DFT results

Formula & Space group & Case & measured & Method & Volume per atom [Å³ per atom] \\
\hline
V7Ge & Pm-3 & - & - & PET-OMat-S (machine-learned potential) & 13.5 \\
WSn3S2Se6 & P2/m & - & - & r2SCAN+rVV10 & 24.6 \\
NaFeNbS3 & P2_1/m & - & - & DFT (r2SCAN) & 18.6 \\
NiRhF6 & R-3 & +2.4% equibiaxial strain in (0001) & - & DFT (r2SCAN) & 12.1 \\
K2AsS3 & P2_1/c & - & - & DFT (r2SCAN) & 30.3 \\
EuYb2SbBr3 & P4/mmm & - & - & r2SCAN+rVV10 & 32.2 \\
PdPtCl6 & R-3 & - & - & PET-MAD-S 1.6 (machine-learned potential) & 21.3 \\
Zn3PtO5 & Pbam & - & - & DFT (r2SCAN) & 11.3 \\
tetragonal AgGaS2 & - & under uniaxial strain of +1% in the [100] direction & unstrained AgGaS2 (I-42d): volume = 21.30 Å³/atom (diffraction) & SOGGA11 & 22.7 \\
AgHgInBr4 & C2/m & - & - & r2SCAN+rVV10 & 30.9 \\
CuBrCl3 & P-1 & - & - & r2SCAN+rVV10 & 24.3 \\
L12 Pt3Pb & Pm-3m & - & volume = 16.71 Å³/atom (diffraction) & r2SCAN+rVV10 & 17.0 \\
Sc2Cr3O12 & R-3 & - & - & r2SCAN+rVV10 & 16.2 \\
BaAg2SnS4 & I222 & - & volume = 24.78 Å³/atom (diffraction) & DFT (LDA) & 23.3 \\
HfMn2Ga4 & I4/mmm & - & - & DFT (r2SCAN) & 15.3 \\
LaAuSi & I-4m2 & - & - & MACE-MPA-0 (machine-learned potential) & 23.6 \\
CdSe & P6_3/mmc & - & CdSe (P63mc): volume = 28.05 Å³/atom (diffraction) & PET-OMat-S (machine-learned potential) & 24.1 \\
Ce3Ga3Ge2O10S3 & P-62c & - & - & r2SCAN+rVV10 & 15.4 \\
C12H10Cl2ZnN2O4 & P-1 & +1.5% uniaxial strain along [100] & - & HSE06+D3 & 10.6 \\
K3Mn2Cl7 & I4/mmm & - & - & r2SCAN+U+rVV10 & 26.4 \\
ordered Si0.5Ge0.5 & P2_1 & under uniaxial strain of -1% in the [100] direction & - & GFN1-xTB (tight binding) & 21.2 \\
Ti2N & P-31m & - & Ti2N (I41/amd): volume = 12.58 Å³/atom (diffraction) & DFT (r2SCAN) & 12.2 \\
CoPuF5 & C2/c & - & - & r2SCAN+U & 15.9 \\
Ga6Al5 & C2/m & - & - & DFT (r2SCAN) & 17.5 \\